Calculations on Ta₃Nb₂W [#65] with HSE06 hybrid DFT yield a volume of 17.6 Å³/atom. With r2SCAN meta-GGA, we obtain for Sc₃CuZn₂ [#65] a volume of 18.0 Å³/atom. Calculations on FeSc₂SnO₆ [#1] with r2SCAN+U yield a volume of 11.7 Å³/atom. Calculations on Ba₃Bi₂MnO₉ [#164] with r2SCAN+U yield a volume of 14.8 Å³/atom. With HSE06 hybrid DFT, we obtain for Ca₃PClBr₂ [#123] a volume of 28.2 Å³/atom. With OFR2, we obtain for Lu3ZrO [Pm-3m] a volume of 20.5 Å³/atom. Calculations on HfRhIn₅ [#123] (at 1 GPa) with DFT (PBEsol) yield a volume of 20.9 Å³/atom. Calculations on Ba₂CaPt₄Sb₃ [#115] with r2SCAN+rVV10 yield a volume of 24.4 Å³/atom. With r2SCAN+U, we obtain for Cu₁₀MgO₂(PO₄)₆ [#2] a volume of 11.4 Å³/atom. Calculations on Zr₆FeGa₂ [#189] with r2SCAN meta-GGA yield a volume of 19.9 Å³/atom. Calculations on Zr3Rh4Ni [P4/mmm] with DFT (PBEsol) yield a volume of 15.9 Å³/atom. Calculations on cadmium oxide [#176] with PET-OMAD-S (machine-learned potential) yield a volume of 19.5 Å³/atom. In the lab, CdO (Fm-3m) shows a volume of 12.94 Å³/atom (diffraction). With r2SCAN meta-GGA, we obtain for Ca2Ni3CuSb4 [P-4m2] a volume of 20.1 Å³/atom. Calculations on zirconium monochloride [#166] with r2SCAN+rVV10 yield a volume of 22.6 Å³/atom. In experiments on it, the volume is 22.37 Å³/atom (diffraction). Calculations on Cu₂ZnY₂Se₅ [#8] with r2SCAN meta-GGA yield a volume of 24.8 Å³/atom. With SevenNet-l3i5 (machine-learned potential), we obtain for Mg₂BiAsO₆ [#63] a volume of 13.7 Å³/atom. Calculations on NbCo₂Al₆ [#69] with MACE-MPA-0 (machine-learned potential) yield a volume of 14.1 Å³/atom. With MS-B86bl, we obtain for cadmium selenide [#225] (-1% biaxial strain in the (001) plane) a volume of 23.1 Å³/atom. In the lab, unstrained CdSe (P63mc) shows a volume of 28.05 Å³/atom (diffraction). With r2SCAN meta-GGA, we obtain for Ti₄GeC₂As [#187] a volume of 13.3 Å³/atom. With r2SCAN meta-GGA, we obtain for Mn2CrSe4 [P-1] a volume of 20.2 Å³/atom. Calculations on Ba₃Sr₅Mo₈O₂₄ [#16] with r2SCAN+U yield a volume of 13.2 Å³/atom. Calculations on Ag₂CrTi₂S₆ [#12] with r2SCAN meta-GGA yield a volume of 19.2 Å³/atom. With EAM (force field), we obtain for Ti₂TaMo₃ [#99] a volume of 16.5 Å³/atom. Calculations on trititanium pentoxide [#14] with r2SCAN+U yield a volume of 10.9 Å³/atom. As measured, Ti3O5 (Cmcm) has a volume of 10.77 Å³/atom (diffraction). Calculations on InGaAl₄N₃P₃ [#8] with SevenNet-l3i5 (machine-learned potential) yield a volume of 15.9 Å³/atom. Calculations on Ni3Sn [Pmmn] with r2SCAN meta-GGA yield a volume of 12.5 Å³/atom. When Ni3Sn (Fm-3m) is measured, the volume is 13.37 Å³/atom (diffraction). With PET-MAD-S 1.6 (machine-learned potential), we obtain for Au₂GeSSe₂ [#44] a volume of 23.9 Å³/atom. With r2SCAN meta-GGA, we obtain for CrPtF₆ [#163] a volume of 12.1 Å³/atom. Calculations on Na3ClF2 [P-3m1] with SOGGA11 yield a volume of 19.1 Å³/atom. With r2SCAN meta-GGA, we obtain for ZnMo₃N₆ [#160] a volume of 9.6 Å³/atom. With r2SCAN meta-GGA, we obtain for ScRu₃Sn₂ [#164] a volume of 16.2 Å³/atom. With r2SCAN+rVV10, we obtain for CaPbCdBr₆ [#163] a volume of 32.3 Å³/atom.